Calculated properties

r2SCAN+D3(BJ) run on SO2Cl2 (space group Fdd2) (remark: doubtful) finished: volume = 21 Å³ per atom
DFT-r2SCAN run on MnRu3Si4 (space group P2_1) finished: volume = 13 Å³ per atom
DFT-r2SCAN run on Zr7As2P2 (space group Imm2) finished: volume = 20 Å³ per atom
DFT-PBEsol run on Mn3Fe3Pt2Ni4 (space group P2/m) finished: volume = 12 Å³ per atom
PET-OMat-S (machine-learned potential) run on Sc4C2SbP (space group Amm2) finished: volume = 17 Å³ per atom
CHGNet 0.3.0 (machine-learned potential) run on magnesium selenide (space group P4_2/mnm), +1.6% isotropic strain within the (100) plane finished: volume = 28 Å³ per atom
revPBE+D3 run on Pb5S2I6 (space group C2/m) finished: volume = 35 Å³ per atom; vs experimental value: volume 35.26 Å³/atom (diffraction)
DFT-PBEsol run on FeCo3Au3 (space group Cm) finished: volume = 14 Å³ per atom
r2SCAN+rVV10 run on B1 titanium carbide finished: volume = 10 Å³ per atom; vs experimental value: volume 10.13 Å³/atom (diffraction)
PET-MAD-S 1.6 (machine-learned potential) run on Li2La4Pd3Pt3 (space group I4/mmm) finished: volume = 21 Å³ per atom
r2SCANh run on MoIn26SnP26 (space group F-43m) finished: volume = 26 Å³ per atom
HISS run on Sr2PtAuGa12 (space group I4/mmm), +2% biaxial strain in the (100) plane finished: volume = 20 Å³ per atom
DFT-HSE06 run on ZrCu2Cd (space group Fm-3m) finished: volume = 16 Å³ per atom
DFT-PBEsol run on Ga3Sb4BN8 (space group P3m1) finished: volume = 14 Å³ per atom
r2SCAN+rVV10 run on Zn4OS3 (space group P-43m) finished: volume = 17 Å³ per atom
PET-OMAD-S (machine-learned potential) run on ScZrW4 (space group F-43m), -2.25% isotropic strain within the (111) plane finished: volume = 18 Å³ per atom
r2SCAN+rVV10 run on FePdSnGeS4 (space group P6_3mc) finished: volume = 20 Å³ per atom
DFT-PBEsol run on ScGaAlN3 (space group Imm2), -2% isotropic strain within the (001) plane finished: volume = 9 Å³ per atom
r2SCAN+U run on CaNi2O4 (space group Pnma) finished: volume = 10 Å³ per atom
rVV10 run on ordered SnPtS2Te1.5Se0.5 (space group Cm) finished: volume = 25 Å³ per atom
DFT-HSE06 run on CaMg5InGa (space group C2/c) (remark: doubtful: the k-mesh, or the interpolation on it, may be too coarse) finished: volume = 24 Å³ per atom
DFT-r2SCAN run on Ca3Mg2Ni13 (space group R-3m) finished: volume = 14 Å³ per atom
DFT-r2SCAN run on Bi6TiO8(PO4)2 (space group C2) finished: volume = 14 Å³ per atom
OFR2 run on ordered In0.5Ga0.5P (space group P3m1), under 1 GPa finished: volume = 22 Å³ per atom